[DFT-r2SCAN] Ir1 Ru1 Sc1 Sn1 (space group F-43m, No. 216): volume = 16.3 Å³/atom
[OFR2] C15 ZrCr2: volume = 14.6 Å³/atom; vs observed: volume 15.65 Å³/atom (diffraction)
[DFT-r2SCAN] C1 Rh3 Th1 (space group Pm-3m, No. 221): volume = 15.3 Å³/atom
[MS1] Nb1 Ni2 (space group Immm, No. 71), +2.4% isotropic strain within the (001) plane: volume = 13.1 Å³/atom
[PET-OMat-S (machine-learned potential)] D022 NbAl3, ε_[100] = -1.5%, uniaxial: volume = 15.9 Å³/atom
[DFT-r2SCAN] Co2 Li1 Sb1 Se4 (space group I-42m, No. 121): volume = 22.2 Å³/atom
[r2SCAN+rVV10] Ni3 Pd1 Si4 (space group Amm2, No. 38), +2% isotropic strain within the (100) plane: volume = 12.1 Å³/atom
[DFT-HSE06] Al2 S1 Se3 Sn2 (space group Fmm2, No. 42): volume = 25.9 Å³/atom